Computed values

compound	space group	case	theory	result	lab value
c-BAs	-	(111) biaxial strain, ε = +1.6%	MS2	volume per atom 14.0 A^3/atom	unstrained BAs (F-43m): volume 13.63 Å³/atom (diffraction)
MnNiY2O6	No. 14	-	PBE	largest atom-resolved magnetic moment 2.39 μB; magnetization 0.00 T; energy gain of the FM state over the most stable alternative spin configuration -15 meV per magnetic atom	ordered moment 3.12 μB (for Mn, 10 K, neutron powder diffraction), saturation moment per atom 0.485 μB (polycrystal, magnetisation at 5 K and 5 T)